First-principles data

- CdS (space group R3m): r2SCAN+rVV10 and r2SCAN peak center of the strongest Raman line 236 cm-1, % of total integrated Raman intensity in the dominant peak 36, absolute Raman efficiency of the dominant peak 58 ×10⁻⁹ per cm per sr, Raman efficiency (total) 160 ×10⁻⁹ per cm per sr, average ion-clamped dielectric constant 5.44; vs lab value: CdS (P63mc): electronic permittivity = 5.26
- Co3 La1 O6 (space group C2/m): r2SCAN+U CBM effective mass 1.50 m_0
- B1 N1 Zr3 (space group R-3), keeping the Zr<sub>3</sub>CN lattice: HISS calculated VBM–CBM gap 0.00 eV
- ordered Mg<sub>0.5</sub>Zn<sub>0.5</sub>Pt<sub>3</sub> (space group Fm-3m), -1.6% biaxial strain parallel to (111): HSE06 average volume per atom 14.6 Å3/atom
- Ag2 Se1 Sr1 Te1 (space group P3m1): MS0 CBM effective mass 0.13 m_0
- Se1 Te1 U1 (space group Pnma): r2SCAN+rVV10 hull distance 0.0 meV per atom, cohesive energy E<sub>c</sub> 5.04 eV/atom, volumetric mass density 9.36 g/cc, formation energy with SOC -1.298 eV/atom
- Ga1 Ir2 Sn1 Sr2 (space group P4mm): PET-OMAD-S (machine-learned potential) average volume per atom 24.0 Å3/atom
- Cs5 H6 K1 (space group C2/m): r2SCAN+rVV10 effective electron mass at 8° to the ab-plane normal 0.46 m_0, electron effective mass along a direction 8° from [100] 0.52 m_0, effective electron mass in the b direction 0.55 m_0
- LiGdF<sub>4</sub> (lithium gadolinium fluoride) (space group I4<sub>1</sub>/a): r2SCAN0 (remark: in its own antiferromagnetic order) magnetization M 0.00 μ_B/atom
- Ru2 Sb1 Sc1 (space group Fm-3m): r2SCAN+rVV10 volumetric mass density 9.66 g/cc, formation energy ΔE<sub>cp</sub> relative to the most competing phases -104 meV per atom, cohesive energy E<sub>c</sub> 5.75 eV/atom
- orthorhombic PtGeSe(010) grown on rock-salt NiO(100): r2SCAN+rVV10 work of separation W<sub>sep</sub> 0.78 J/m2, closest atomic contact across the interface 2.60 angstrom, interface dipole barrier 0.33 eV
- Ca2 La1 N1 Sn1 (space group P4/mmm): r2SCAN reflectivity (450 nm) 39 %, reflectivity (550 nm) 36 %, reflectivity (633 nm) 35 %, reflectivity (650 nm) 35 %
- Cs1 F10 O6 Re3 (space group P-1): r2SCAN average volume per atom 16.8 Å3/atom
- B1 Na1 O4 Si1 (space group P6<sub>3</sub>): r2SCAN upper bound on the polarization switching barrier 387 meV per atom, potential-well depth of the polar phase (upper limit) 111 meV per atom, upper bound on the ideal switching field 232 MV/cm, energy of the nonpolar reference structure relative to the polar phase 111 meV per atom
- Br8 In3 Tl3 V1 (space group R-3m): r2SCAN+U+rVV10 electron DOS effective mass 0.29 m_0, conduction-band effective DOS at 300 K 3.9e+18 cm^-3, energy separation to the next conduction band of the same spin 0.37 eV, hole effective mass m<sub>h</sub>* 1.2 m_0, hole density-of-states effective mass 1.6 m_0, effective density of states in the valence band at 300 K 5.3e+19 cm^-3
- Cd1 Mg1 P4 Si2 (space group I-4), at 600 kelvin: r2SCAN lattice thermal conductivity κ<sub>L</sub> in the a direction 6.2 W m⁻¹ K⁻¹, phonon thermal conductivity along b 6.2 W m⁻¹ K⁻¹, c-axis lattice thermal conductivity 5.7 W m⁻¹ K⁻¹
- Ba1 Cr2 O8 Sr2 (space group C2): r2SCAN+U μ_0M_s 0.13 T
- C8H4O4Zn (space group P21/c): r2SCAN+rVV10 in-plane m<sub>e</sub>* 4.6 m_0, electron DOS effective mass 5.8 m_0, conduction-band effective DOS at 300 K 3.5e+20 cm^-3, energy difference between the first and second conduction bands 0.00 eV, hole effective mass m<sub>h</sub>* 11 m_0, effective hole mass in the layer plane 9.2 m_0
- Au5 Bi1 Ca6 (space group Cmmm): r2SCAN (remark: metallic, and in good metals electrons carry most of the heat) B/G 2.18, longitudinal elastic wave velocity (v<sub>l</sub>) 3.21 km s⁻¹, speed of sound (transverse waves) 1.71 km s⁻¹, average speed of sound 1.91 km s⁻¹, θ<sub>Debye</sub> 196 K, minimum phonon thermal conductivity 0.44 W m⁻¹ K⁻¹
- Al2 C36 Mg1 Si34 (space group Cm): r2SCANh magnetization M 0.00 μ_B/atom
- Cu1 Ge4 Ir3 Y2 (space group P-4m2): r2SCAN imaginary part of the dielectric constant due to interband transitions at 3 eV 9.6, imaginary part of the dielectric constant due to interband transitions at 5 eV 7.1
- Cd1 Se1 Sn1 Te1 (space group R3m), freestanding sheet, 1-layer: r2SCAN+D3(BJ) energy of cleavage 0.30 J/m2
- Cs2 F6 In1 Sc1 (space group Fm-3m): G0W0 from r2SCAN, before the exciton calculated G0W0 band gap without excitonic effects 6.80 eV
- a-Ge<sub>0.31</sub>As<sub>0.13</sub>Te<sub>0.44</sub>Se<sub>0.12</sub>: r2SCAN with HSE06's shift (remark: a learned potential made the glass) refractive index (1550 nm) 4.119
- SrBi<sub>2</sub>Nb<sub>2</sub>O<sub>9</sub> (strontium bismuth niobate) (space group I4/mmm): r2SCAN average volume per atom 13.4 Å3/atom; vs lab value: SrBi2Nb2O9 (Cmc21): volume = 13.53 Å³/atom (diffraction)
- Ga1 In1 Zn1 (001) (space group C2/m), film 11.9 angstroms in thickness: PBEsol work function 4.11 eV
- Al1 Cu1 Sc2 (space group P4/mmm): r2SCAN+rVV10 average volume per atom 18.1 Å3/atom
- CrAlGe (space group F222): r2SCAN shortest Al–Ge bond length 2.58 angstrom, shortest Cr–Al bond length 2.58 angstrom, shortest Cr–Ge bond length 2.58 angstrom
- Au1 Pt2, (0001)-cut slab, thickness ≈ 14 Å, indexed as {111} in the underlying cubic cell, Ni substituted for the outermost Pt: LDA (remark: doubtful) work function 5.36 eV
- Ir1 O6 Sc1 Y1 (space group P-31c): r2SCAN shifted to the HSE06 gap calculated absorption onset energy minus bandgap 0.25 eV, energy at which direct absorption first reaches 10 per micrometre 2.19 eV, 589 nm absorption coefficient due to k-conserving transitions 4.7 per μm, ideal solar cell efficiency η (thickness L = 0.5 μm, direct absorption) 21.4 %
- WGe2 (space group Pnma), (102) surface, ending in Ge over Ge and Ge: r2SCAN surface energy per unit area 1.73 J/m2
- TiAl(101)/Zr-ended SrZrO<sub>3</sub>(010): r2SCAN+rVV10 (remark: this method failed a lab check: a work of adhesion's change between two substrates) work of separation W<sub>sep</sub> 1.57 J/m2, work of adhesion (capped at twice the metal surface energy) 1.57 J/m2, Young–Dupré contact angle 103 °